As measured, Cs5P5Se12 (P-4) has a = 13.968, c = 7.546 Å (292 K, diffraction). r2SCANh gives Cs5P5Se12 in P-4 a cell length a of 14.174 Å and a unit-cell edge length c of 7.624 Å.